Computed values

crystal; space group; case; theory; result; experiment
rhombohedral ScNbC2; R-3m; -; phonons alone in r²SCAN, at 300 K; mean free path of electrons at 300 K in r2SCAN 12.0 nm; -
LuBeF5; P4/n; -; DFT-r2SCAN; "electronic permittivity 2.04; lowest optical vibration at Γ 51 cm⁻¹; highest vibration at Γ, with the longitudinal shift 906 cm⁻¹"; -
tetragonal BePdF4; I-4; temperature: 300; DFT-r2SCAN; "lattice thermal conductivity in its best direction at 300 K by the Boltzmann equation in r2SCAN 10.78 W/(m K); lattice thermal conductivity in r2SCAN at 300 K in the worst direction 2.83 W/(m K); ratio of the lattice thermal conductivity in r2SCAN at 300 K in the best direction to that in the worst 3.8; mean lattice thermal conductivity with one isotope of each element at 300 K by the Boltzmann equation in r2SCAN 8.20 W/(m K); mean width of the phonons, as a share of their frequency, in r2SCAN at 300 K 1.8 %; share of the lattice thermal conductivity that is tunnelling between modes at 300 K by the Boltzmann equation in r2SCAN 2 %"; -
monoclinic ICl; P2_1/c; -; r²SCAN+rVV10; "hole mass in the heaviest direction 5.93 mₑ; holes' distance to the next band at their edge 0.12 eV; electrons' least distance to the next band, among the states near their edge 0.00 eV; holes' least distance to the next band, among the states near their edge 0.00 eV; distance from the electrons' edge to the other spin's 0.00 eV; distance from the holes' edge to the other spin's 0.00 eV"; -
tetragonal Y3Mn2As2F7; P4mm; -; r²SCAN+U; formation energy -3.05 eV/atom; -
rhombohedral Sn2O3; R-3; -; DFT-r2SCAN; volume 17.7 Å³/atom; -
Ba7NiAl6Si7; P-6m2; -; DFT-r2SCAN; "width of the hyperbolic range of photon energy 0.02 eV; chroma C* 2; lightness L* 67; redness a* -1; yellowness b* -2; least plasma energy over polarisations 1.37 eV"; -
tetragonal BaZnI4; I4_1/a; temperature: 300; Boltzmann equation in PET-MAD, on a structure that the potential relaxed and DFT didn't; "mean lattice thermal conductivity at 300 K by the Boltzmann equation in a learned potential 0.52 W/(m K); lattice thermal conductivity in its best direction at 300 K by the Boltzmann equation in a learned potential 0.60 W/(m K); lattice thermal conductivity in its worst direction at 300 K by the Boltzmann equation in a learned potential 0.35 W/(m K); ratio of the best direction's lattice thermal conductivity to the worst's at 300 K by the Boltzmann equation in a learned potential 1.70; mean lattice thermal conductivity with one isotope of each element at 300 K by the Boltzmann equation in a learned potential 0.52 W/(m K); mean width of the phonons, as a share of their frequency, at 300 K by the Boltzmann equation in a learned potential 4.0 %"; -
rhombohedral KNbO3; R3m; -; DFT-PBEsol; static dielectric constant 45.0; KNbO3 (Amm2): static permittivity 1000 (single crystal, component paired with r42)
La2FeAlO6; Cmmm; -; r²SCAN+U; formation energy -3.23 eV/atom; -
trigonal Zr2Co3Al; P-3m1; -; DFT-r2SCAN; magnetic moment 0.33 μB/atom; -
α-GeTe; R3m; -1% (0001) biaxial strain; DFT-r2SCAN; strain normal to the (0001) plane 1.245 %; -
orthorhombic Cs2S3; Cmc2_1; +1% (010) biaxial strain; DFT-PBEsol; lowest optical phonon at the zone centre (negative if imaginary) 30.79 cm⁻¹; -
orthorhombic Tl2Ag2TeS; Pmc2_1; -; DD-r²SCANH with spin-orbit coupling; computed band gap 0.98 eV; -
hexagonal CoWN2; P6_3/mmc; -; DFT-HSE06; computed least direct gap 0.70 eV; -
rhombohedral K3BiSe3; R3m; -; DFT-PBE; volume 40.1 Å³/atom; K3BiSe3 (P213): volume 32.79 Å³/atom (100 K, diffraction)